Cs4Au2BiP in Amm2 was studied in r2SCAN+rVV10, where its enthalpy of formation equals -0.56 eV atom⁻¹.

Within rMS-RPBEl, monoclinic MnN2Se2 in C2/m (up-up-down spin configuration) is found to have a N(E) within ~0.4 eV of EF of 0.298 states/eV per atom, an electron spin polarization in an energy window around EF of -6.60 % and a maximum local spin moment of 3.002 μ_B.

Within r2SCAN+rVV10, Pd(SO4)2 in C2/m (at 600 K) is found to have a phonon frequency below which 90% of the heat is carried of 354 1/cm.

Within r²SCAN, trigonal Al3GaN2P2 in P3m1 (biaxial ε∥ = +4.5%, (0001) plane) is found to have an average volume per atom of 16.2 Å³ per atom.

Within r2SCAN + SOC, tetragonal Mn-Fe-Ni compound MnFe2Ni in I4/mmm is found to have an orbital contribution to the Ni magnetic moment with spins oriented along the c axis of 0.023 μ_B and an orbital moment of Ni for a-axis magnetisation of 0.032 μ_B.

Holes in Hf2Pd2InBi in I-42d was studied in r2SCAN + SOC (remark: The undoped crystal's own electrons and holes change the coefficient by 10 μV/K or more up to 10¹⁹ per cm³ at 600 K and up to 10²⁰ at 900 K, and the second set's often at heavier doping and lower temperature too. Those values, of which some even have their sign reversed, hang on the gap, and on giving electrons and holes the same relaxation time. HSE06 gives these bands a gap of 0.46 eV), where its Seebeck coefficient at 900 K and a carrier concentration of 1e+18 cm⁻³ equals -31 uV/K, its Seebeck coefficient at 900 K and a carrier concentration of 1e+19 cm⁻³ equals 31 uV/K, its Seebeck coefficient at 900 K and a carrier concentration of 1e+20 cm⁻³ equals 263 uV/K and its Seebeck coefficient at 900 K and a carrier concentration of 1e+21 cm⁻³ equals 133 uV/K.

Ca2ScMoO6 in P21/c was studied in r2SCAN+U, where its average Bader charge of Ca equals 1.60 e, its average Bader charge of Sc equals 2.09 e, its average Bader charge of Mo equals 2.66 e and its average Bader charge of O equals -1.33 e.

Within r²SCAN, triclinic Li2Ag4P6O18·2H2O in P-1 is found to have a distance between the nearest hydrogen and oxygen atoms of 0.98 Å, a distance between the nearest phosphorus and oxygen atoms of 1.48 Å, a distance between the nearest lithium and oxygen atoms of 1.90 Å and a distance between the nearest silver and oxygen atoms of 2.31 Å.

Within DFT-LDA, a 2D sheet of monoclinic ZrSnS4 (zirconium tin sulfide) in C2/c (2-layer-thick film) is found to have a cleaving energy of 0.28 J/m^2.

Within r²SCAN, NiIr2Zn4 in I4/mmm is found to have a real part of the dielectric function at 633 nm of -6.9 and an imaginary part of the dielectric function at 633 nm of 19.

Within r²SCAN, cubic Li-Mg-Pd-Al compound LiMgPdAl in F-43m is found to have a bulk elastic modulus of 86 GPa.

trigonal Rb3TmNb2O8 (rubidium thulium niobium oxide) in P-3m1 was studied in HSE (remark: 4f levels left out), where its calculated energy band gap equals 5.98 eV.

orthorhombic Fe3Ta2Se8 (iron tantalum selenide) in Pbam was studied in r²SCAN, where its average volume per atom equals 22.1 Å³ per atom.

Within r²SCAN, the (0001) facet of hexagonal CsMo3S3 (cesium molybdenum sulfide) in P63/m (8.8 Å thick) is found to have a conduction band minimum below the vacuum level of 3.98 eV.

Within SCAN0, rhombohedral Hf3ZrS8 (hafnium zirconium sulfide) in R-3m (uniaxial strain ε = +1.2% along [1-100]) is found to have a calculated minimum direct band gap of 2.715 eV.

A Si vacancy in orthorhombic Al2O5Si in Pnnm was studied in r2SCAN with HSE06 band edges (remark: further charges may be stable), where its (-1/-2) double acceptor level above the valence band equals 3.50 eV, its (-1/-2) double acceptor level below the conduction band equals 3.33 eV, its (-2/-3) triple acceptor level above the valence band equals 4.02 eV, its (-2/-3) triple acceptor level below the conduction band equals 2.81 eV, its (-3/-4) transition level above the valence band equals 4.97 eV and its (-3/-4) transition level below the conduction band equals 1.85 eV.

Mg30MnNbO32 in P4/mmm was studied in HSE, where its calculated energy band gap equals 2.11 eV.

Within optB88-vdW, tetragonal Ti-Fe compound Ti2Fe in I4/mmm (biaxial ε∥ = +1.5%, (110) plane) is found to have a N(E) within ~0.2 eV of EF of 1.196 states/eV per atom and a Fermi velocity averaged over the Fermi surface of 2.420 10⁵ m/s.

tetragonal Sr2GaNbO6 (strontium gallium niobium oxide) in I4/m was studied in PET-OMAD-S (machine-learned potential), where its wavenumber of the lowest-lying optical phonon at the Brillouin zone centre (negative if imaginary) equals 26.43 1/cm.

Within r²SCAN, tetragonal Cr-Zn-Al compound Cr8ZnAl3 in P4/mmm is found to have an elastic shear modulus of 110 GPa, an E-modulus of 249 GPa, a Poisson's ratio ν of 0.13, a ρ_calc of 5.79 g/cc, an incompressibility K of 111 GPa and an elastic anisotropy (universal index) of 0.40.

Within GGA-PBEsol, Se substituting for O in MgAl2O4 spinel in Fd-3m (3.12% Se) is found to have a calculated widest DOS gap near the Fermi level EF of 3.699 eV and a calculated HOMO-LUMO gap of 3.699 eV.

Within r²SCAN, orthorhombic LaGe (lanthanum germanide) in Pnma (remark: another defect is cheaper) is found to have an E_form of the lowest-energy stoichiometric antisite pair of 4.86 eV.

Within r2SCAN+D3(BJ), rhombohedral AuAlS2 (gold aluminum sulfide) in R-3m is found to have a calculated minimum direct band gap of 2.456 eV.

Within r²SCAN, the (11-20) rhombohedral AgAsSe2 surface in R-3m (AgAsSe2-terminated, with AgAsSe2 beneath) is found to have an E_surf of 0.34 J/m^2.

Within r2SCAN+rVV10, Na2CeNpTe4 in P2/m is found to have a spacing between the uppermost valence band and the next one of like spin of 0.08 eV and an energy separation between the spin-up and spin-down valence-band maxima of 0.91 eV.

BSe2 in P21/c was studied in r2SCAN+rVV10 shifted to the HSE06 gap, where its calculated E_onset − Eg equals 0.43 eV, its photon energy at which the direct absorption coefficient reaches 10 μm⁻¹ equals 3.22 eV, its direct-transition absorption coefficient α(589 nm) equals 0.00 per μm and its limiting efficiency of a 0.5-micrometre-thick solar cell based on the direct absorption spectrum equals 5.5 %.

Within r²SCAN, Li2PdF5 in Cmcm is found to have an E_hull of 47 meV atom⁻¹, an E_coh of 3.76 eV atom⁻¹ and a ρ_calc of 3.57 g/cc.

monoclinic Ba2NpTaO6 (barium neptunium tantalum oxide) in C2/m was studied in r²SCAN, where its DOS effective mass md* of the conduction band equals 1.6 m_0, its effective DOS Nc (T = 300 K) equals 5.1e+19 cm⁻³, its ΔE to next CB (same spin) equals 0.06 eV, its hole eff. mass equals 18 m_0, its m*_DOS,h equals 20 m_0 and its effective density of states in the valence band at room temperature equals 2.3e+21 cm⁻³.

Within HSE06 + SOC, the Al0.8125Ga0.1875As0.9375P0.0625–gallium arsenide heterointerface, (001) orientation, at the in-plane lattice constant of GaAs is found to have an electron barrier from Al0.8125Ga0.1875As0.9375P0.0625 into GaAs of -0.174 eV, a hole barrier from Al0.8125Ga0.1875As0.9375P0.0625 into GaAs of -0.506 eV, a calculated energy gap of Al0.8125Ga0.1875As0.9375P0.0625 of 1.984 eV and a calculated energy gap of GaAs of 1.304 eV.

NiSi in Pmmn was studied in r²SCAN, where its ħω_p equals 5.04 eV, its vF,rms equals 6.61 ×10⁵ m/s, its figure of merit ρ0λ equals 13.6 ×10⁻¹⁶ Ω m², its smallest principal plasma frequency equals 4.79 eV, its maximum plasma frequency equals 5.40 eV and its ρλ along the most favorable axis equals 11.1 ×10⁻¹⁶ Ω m². In experiments on NiSi (Pnma), the plasma energy is 3.8 eV (Drude fit to optical constants).

orthorhombic Ca-Mg-Sn compound Ca6Mg5Sn in Cmmm was studied in r²SCAN, where its CIELAB lightness L* equals 82, its CIELAB a* equals 0.00, its colour coordinate b* equals 4 and its C* equals 4.

Within r2SCAN+U, triclinic CCe3I5 in P-1 is found to have a spacing between the uppermost valence band and the next one of like spin of 1.14 eV.